Calculations on the (10-1) surface of C30H28Co2N6O10 (P-1) (ending in H (out of CH2) over 3 H (out of C2H3O), C2H2 (out of C3H3), C, 2 N (out of CoHN2), 2 C (out of C2O), CO (out of CNO), 2 H, C (out of CH), H, H, O, H, CH, half a plane of H, CN (out of CNO), C2O, CoHN2, C, C3H2 (out of C3H3) and C2H3O and, on the other side, ending in H (out of C3H3) over O (out of CNO), half a plane of H, H, O, H (out of CH), N (out of CNO), O (out of C2O), CoH (out of CoHN2), CH (out of C3H3), C2O (out of C2H3O), 2 C, CH (out of CH2) and C) with r2SCAN+rVV10 yield a mean surface excess energy per unit area of 0.28 J/m^2, an E − E_VBM of occupied surface states of 0.16 eV, a bulk CBM minus lowest unoccupied surface-state energy of 0.40 eV and a tensile surface stress averaged over both faces and all in-plane directions of -0.1 N/m.

Calculations on a self-trapped electron in Ag2Ga2Se3S (C2) with DFT-r2SCAN (remark: no self-trapped carrier was found) yield a polaron self-trapping energy of 0.00 eV.

With DFT-r2SCAN, we obtain for monoclinic Al4Na3KGe4O16 (#4) an atomic volume of 13.7 A^3/atom.

With DFT-PBEsol, we obtain for rhombohedral LaSrPS (#160) a CBM effective mass of 0.34 mₑ.

Calculations on tetragonal CuFe2InSe4 (copper iron indium selenide) (#121) with r2SCAN+U and PBEsol+U yield a static ε_r of 12.2.

Calculations on triclinic C8H3ClO3 (#2) with r2SCAN+rVV10 yield a mean C Bader volume of 9.0 Å^3, a mean H Bader volume of 6.1 Å^3, a mean O Bader volume of 17.5 Å^3 and a mean Cl Bader volume of 29.9 Å^3.

With DFT-r2SCAN, we obtain for InGaAs2(001) contacted by Y3Si5 an interfacial energy of 0.00 J/m^2.

With DFT (LDA), we obtain for BeCdSe2 (I-42d) a directionally averaged hole effective mass (harmonic mean) of 0.350 mₑ.

Calculations on cubic NiGaSn intermetallic (#216) with PET-OMAD-S (machine-learned potential) (remark: without LO-TO splitting) yield a maximum zone-center phonon frequency (no LO-TO splitting) of 202 1/cm.

Calculations on tetragonal In4GaBi intermetallic (#123) with DFT-r2SCAN yield a heat of formation of 0.08 eV/atom.

Calculations on tetragonal TaW3 intermetallic (#123) with EAM (force field) yield a wavenumber of the lowest-lying optical phonon at the Brillouin zone centre (negative if imaginary) of 116.8 1/cm.

With r2SCAN+rVV10, we obtain for rhombohedral La8SbAs3Te4 (#166) a C11 of 109 GPa, a C12 of 32.9 GPa, a C13 of 49.4 GPa, a C33 of 90.7 GPa, a C44 of 52.6 GPa and a C14 of -22.6 GPa.

With DFT-r2SCAN, we obtain for a (10-10)-oriented surface of ZnTi2N MAX phase (t_film = 7.8 Å) an average distance from each atom to its closest neighbor of 2.168 Å, a height difference between the highest and lowest nuclei in the film of 6.410 Å and a min. internuclear distance of 2.029 Å.

With DFT-r2SCAN, we obtain for BaCaAu2As2 (P-3m1) a calculated E_gap with SO coupling of 0.00 eV.

Calculations on tetragonal HfCuZn4 intermetallic (#123) with DFT-r2SCAN yield a reflectance at 450 nm of 54 %, a reflectance at 550 nm of 52 %, a reflectance at 633 nm of 58 % and a reflectance at 650 nm of 60 %.

With TPSSh, we obtain for scheelite-type barium tungstate (uniaxial strain ε = -3.6% along [001]) a calculated E_g of 5.81 eV.

Calculations on tetragonal Mn3FePd4 intermetallic (#123) with rVV10 (remark: not the ground state) yield a second-order elastic constant C13 of 128.8 GPa, a second-order elastic constant C33 of 182.1 GPa, a second-order elastic constant C44 of 79.83 GPa, a largest atomic spin magnetic moment of 3.941 μ_B, a magnetocrystalline anisotropy energy (positive for an easy axis) of 0.012 meV atom⁻¹ and a MAE per unit volume (positive for easy-axis anisotropy) of 0.124 MJ/m³.

With DFT-r2SCAN, we obtain for chalcopyrite copper gallium sulfide (remark: doubtful: the result may have an error that comes from the set-up or the analysis) a mean coefficient of linear thermal expansion at T = 300 K of 8.461 ×10⁻⁶ K⁻¹. In the lab, CuGaS2 (I-42d) shows a linear thermal expansion coefficient of 8.83 10⁻⁶/K (295 K, quoted from Yamamoto et al. 1979).

Calculations on monoclinic Ba3Bi2Se6 (barium bismuth selenide) (#12) with r2SCAN+rVV10 yield a CBM effective mass of 0.44 mₑ.

Calculations on C10H24Mn2O14 (P-1) with DFT-HSE06 yield a calculated smallest direct gap of 5.20 eV.

With HSE06+D3, we obtain for rhombohedral TiPt2S6 (titanium platinum sulfide) (#148) (at 1.5 gigapascals) a calculated E_g of 1.49 eV.

With HSE06 + SOC, we obtain for KP (P212121) a thermopower S (undoped, a direction, 900 K) of -364 uV/K, a S_b (undoped, 900 K) of -201 uV/K and an intrinsic Seebeck coefficient along the c axis at 900 K of -894 uV/K.

Calculations on LiZrNO (Pmmn) with SevenNet-l3i5 (machine-learned potential) yield an atomic volume of 11.2 A^3/atom.

Calculations on monoclinic SbO5As (#15) with r2SCAN+rVV10 yield a D_calc of 4.97 g/cm^3, an E_compound − E_competing phases of -51 meV atom⁻¹ and a crystal binding energy relative to isolated atoms of 4.30 eV/atom.